First-principles data

With HSE06 hybrid DFT, we obtain for NbW2Se4S2 [R3m] a maximum absolute local magnetic moment on Nb (atomic-sphere integration) of 0.42 μB.
Calculations on Li4NiO6Rh [C2] with HSE06 hybrid DFT yield a maximum absolute local magnetic moment on Rh (atomic-sphere integration) of 0.56 μB and a maximum absolute local magnetic moment on O (atomic-sphere integration) of 0.12 μB.
Calculations on Na2Cu2TiTe4 [C2/m] with HSE06 hybrid DFT yield a maximum absolute local magnetic moment on Ti (atomic-sphere integration) of 0.28 μB.
With HSE06 hybrid DFT, we obtain for BaF6MgV [P-31c] a maximum absolute local magnetic moment on V (atomic-sphere integration) of 2.28 μB.
Calculations on Ag2CrFeO4 [P-3m1] with HSE06 hybrid DFT yield a maximum absolute local magnetic moment on Fe (atomic-sphere integration) of 4.04 μB and a maximum absolute local magnetic moment on Cr (atomic-sphere integration) of 2.50 μB.
With HSE06 hybrid DFT, we obtain for As2CoO6 [P-31m] a maximum absolute local magnetic moment on Co (atomic-sphere integration) of 2.69 μB. Experimentally, it has an ordered moment of 2.66 μB (for Co, low-temperature neutron powder diffraction).
With HSE06 hybrid DFT, we obtain for CeF8LaLi2 [I-4] a maximum absolute local magnetic moment on Ce (atomic-sphere integration) of 0.94 μB.
Calculations on Ba2Mn2O13PSi2Ti [P-1] with HSE06 hybrid DFT yield a maximum absolute local magnetic moment on Mn (atomic-sphere integration) of 4.09 μB.
Calculations on K2NiPt3O6 [R-3m] with HSE06 hybrid DFT yield a maximum absolute local magnetic moment on Ni (atomic-sphere integration) of 1.70 μB, a maximum absolute local magnetic moment on Pt (atomic-sphere integration) of 0.39 μB and a maximum absolute local magnetic moment on O (atomic-sphere integration) of 0.12 μB.
Calculations on Na2CuHgCl6 [P1] with HSE06 hybrid DFT yield a maximum absolute local magnetic moment on Cu (atomic-sphere integration) of 0.65 μB.
With HSE06 hybrid DFT, we obtain for MnO8TaZr2 [C2/m] a maximum absolute local magnetic moment on Mn (atomic-sphere integration) of 3.40 μB.
Calculations on O14P4SnV2 [P1] with HSE06 hybrid DFT yield a maximum absolute local magnetic moment on V (atomic-sphere integration) of 1.54 μB.
With HSE06 hybrid DFT, we obtain for EuMn2O5 [Pbam] a maximum absolute local magnetic moment on Eu (atomic-sphere integration) of 5.91 μB and a maximum absolute local magnetic moment on Mn (atomic-sphere integration) of 3.27 μB.
Calculations on NiO9Sr3Tc2 [P-3m1] with HSE06 hybrid DFT yield a maximum absolute local magnetic moment on Ni (atomic-sphere integration) of 1.73 μB, a maximum absolute local magnetic moment on Tc (atomic-sphere integration) of 0.99 μB and a maximum absolute local magnetic moment on O (atomic-sphere integration) of 0.13 μB.
Calculations on AuCa2NPd [P4/mmm] with HSE06 hybrid DFT yield a maximum absolute local magnetic moment on N (atomic-sphere integration) of 0.25 μB and a maximum absolute local magnetic moment on Pd (atomic-sphere integration) of 0.21 μB.
With HSE06 hybrid DFT, we obtain for FeH2O10P3 [P2_1/c] a maximum absolute local magnetic moment on Fe (atomic-sphere integration) of 4.08 μB.